compound & space group & case & observed & method & remark & result \\
\hline
rhombohedral LaAlO3 & R-3c & - & band gap 5.6 eV (single crystal, optical measurement) & GGA-PBEsol & - & theoretical energy band gap 3.95 eV \\
CoSi2(111) (fluorite type) covered by W(110) & - & - & - & r2SCAN+rVV10 & this method failed its lab check & reversible work per unit area to separate the interface into two free surfaces 4.58 J/m2; work of adhesion (limited to the metal's work of cohesion) 4.58 J/m2; contact angle (CA) 80 degrees \\
boron nitride & Fmm2 & (010) facet, BN-terminated, with BN beneath & - & r2SCAN+rVV10 & - & theoretical E_g,surf 3.89 eV \\
Se2S & C2 & - & - & r2SCAN+rVV10 and r2SCAN & - & highest electromechanical coupling k² in the thickness-shear mode 44.9 %; maximum effective transverse piezoelectric coefficient e_31,f 0.64 C/m2; maximum energy harvesting figure of merit 4.9 GPa \\
KDy(SO4)2·H2O & P21/c & - & - & r²SCAN & - & stiffness coefficient c44 32.4 GPa; stiffness coefficient c55 29.6 GPa; stiffness coefficient c66 18.1 GPa; stiffness coefficient c15 2.0 GPa; stiffness coefficient c25 4.7 GPa; stiffness coefficient c35 11.6 GPa \\
AlAs1−xSbx (x = 0.125)–GaAs heterointerface, strained to GaAs (001) & - & - & - & HSE06 + SOC & - & E_c(GaAs) - E_c(AlAs0.875Sb0.125) -0.031 eV; E_v(AlAs0.875Sb0.125) - E_v(GaAs) -0.289 eV; theoretical band gap E_g of AlAs0.875Sb0.125 1.624 eV; theoretical band gap E_g of GaAs 1.304 eV \\
ZnFeSi2O6 & C2/c & at 600 K & - & r2SCAN+U & - & cutoff frequency for 50% of the phonon heat transport in 100 nm grains 85 cm⁻¹; cutoff frequency for 90% of the phonon heat transport in 100 nm grains 664 cm⁻¹ \\
SbSe2 & C2/m & (111) facet, Se-terminated, with Se and Sb beneath, from the bulk band edges & - & HSE06 & - & surface ionization potential (IP) 5.56 eV \\
monoclinic hafnium oxide & - & Zr on the Hf site & - & HSE06 & - & magnetic moment (q = 0) 0 Bohr magnetons; magnetic moment (q = -1) 1 Bohr magnetons \\
Ag2GeSbTe4 & P2/m & - & - & r2SCAN+rVV10 & - & Im ε_inter at ħω = 0.5 eV 4.8; Im ε_inter at ħω = 0.75 eV 6.9; Im ε_inter at ħω = 1 eV 15; Im ε_inter at ħω = 1.25 eV 22; Im ε_inter at ħω = 1.5 eV 29; Im ε_inter at ħω = 2 eV 37 \\
Co2Mn3O8 & Pmn21 & - & - & r2SCAN+U & - & one-dimensional r.m.s. amplitude of vibration of cobalt atoms at 298 K 0.068 Å; one-dimensional r.m.s. amplitude of vibration of manganese atoms at 298 K 0.057 Å; one-dimensional r.m.s. amplitude of vibration of oxygen atoms at 298 K 0.071 Å \\
NdPt2B & P6222 & - & - & r2SCAN with the coupling to phonons & - & r2SCAN Sommerfeld coefficient 3.01 mJ/(mol K²) \\
delafossite copper scandium oxide & R-3m & temperature: 300, mass of: Cu, mass: 32.0 & - & Boltzmann equation in r2SCAN, with Cu's mass set to 32 & - & directionally averaged κ_L at 300 K from the r2SCAN phonon BTE with one element's mass altered 26.33 W/m-K; phonon thermal conductivity κ_ph in the highest-κ direction at 300 K, from the Boltzmann equation with r2SCAN and a modified mass for one element 33.26 W/m-K; lattice thermal conductivity along the least conductive direction at 300 K (BTE, r2SCAN, one element's atomic mass modified) 22.86 W/m-K; κ_lat anisotropy ratio (max/min) at 300 K from the r2SCAN phonon BTE with mass substitution on a single element 1.46; isotopically pure average lattice thermal conductivity at 300 K (r2SCAN, BTE, one element's mass changed) 26.63 W/m-K; r²SCAN BTE mode-averaged phonon linewidth normalized by frequency at 300 K with mass substitution on one element 1.68 % \\
La2ZrNi9 & R-3m & - & - & r²SCAN & - & Im ε_inter at ħω = 0.5 eV 73; Im ε_inter at ħω = 0.75 eV 62; Im ε_inter at ħω = 1 eV 63; Im ε_inter at ħω = 1.25 eV 42; Im ε_inter at ħω = 1.5 eV 33; Im ε_inter at ħω = 2 eV 25 \\
RbNa2CuO2 & Pnnm & - & - & MACE-MPA-0 (machine-learned potential) & without LO-TO splitting & highest-frequency Γ mode without LO–TO splitting 633 cm⁻¹ \\
Y2PdCu & P21/m & - & - & r²SCAN & - & spectral reflectance R(λ) at 450 nm 41 %; spectral reflectance R(λ) at 550 nm 53 %; spectral reflectance R(λ) at 633 nm 56 %; spectral reflectance R(λ) at 650 nm 57 % \\
Sr2NbWN5 & Cmc21 & - & - & r²SCAN & - & stiffness coefficient c44 53.2 GPa; stiffness coefficient c55 45.9 GPa; stiffness coefficient c66 65.1 GPa \\
Cu2ZnInSe4 & I-42m & - & - & r²SCAN & - & G 21.4 GPa; modulus of elasticity 57.9 GPa; negative ratio of transverse to axial strain 0.35; theoretical density 5.63 g/cm3; bulk modulus 65.2 GPa; A^U 0.96 \\
CsRb2LaBr6 & P21/c & - & - & r2SCAN+rVV10 & - & number of 5p electrons per cesium atom in filled states 6.0; occupied Cs 5p band centre relative to the VBM -6.37 eV; number of 4p electrons per rubidium atom in filled states 6.0; occupied Rb 4p band centre relative to the VBM -8.95 eV; number of 5d electrons per lanthanum atom in filled states 1.6; number of 4f electrons per lanthanum atom in filled states 0.2 \\
Ti2RuAu & P4/mmm & (110) surface, 10.7 Å film & - & r²SCAN & - & theoretical energy band gap 0.00 eV \\
PtSi2 & Cmce & no spin & - & r²SCAN & - & theoretical density 8.97 g/cm3; cohesive energy 5.40 eV per atom; electronic density of states at the Fermi level N(E_F) 0.179 per eV per atom \\
Ba2CoAuN & P4/mmm & (110) facet, terminated by half a layer of Ba, with CoAuN beneath & - & r²SCAN & - & mean of the two principal surface stresses (tension positive) 0.8 N/m \\
MnCuZn6 & Fm-3m & - & - & WC & not the ground state & theoretical energy band gap 0.00 eV \\
BaO & P42/mnm & - & - & r²SCAN & - & cell length a 6.979 Å; c-axis length 4.447 Å \\